DFT results

formula & symmetry & method & calculated smallest direct gap [eV] & expt. \\
\hline
lithium aluminum selenide & I$\bar{4}$2d & GW (G0W0@HSE06) & 4.583 & LiAlSe2 (Pna21): band gap 3.6 eV (powder, optical band gap) \\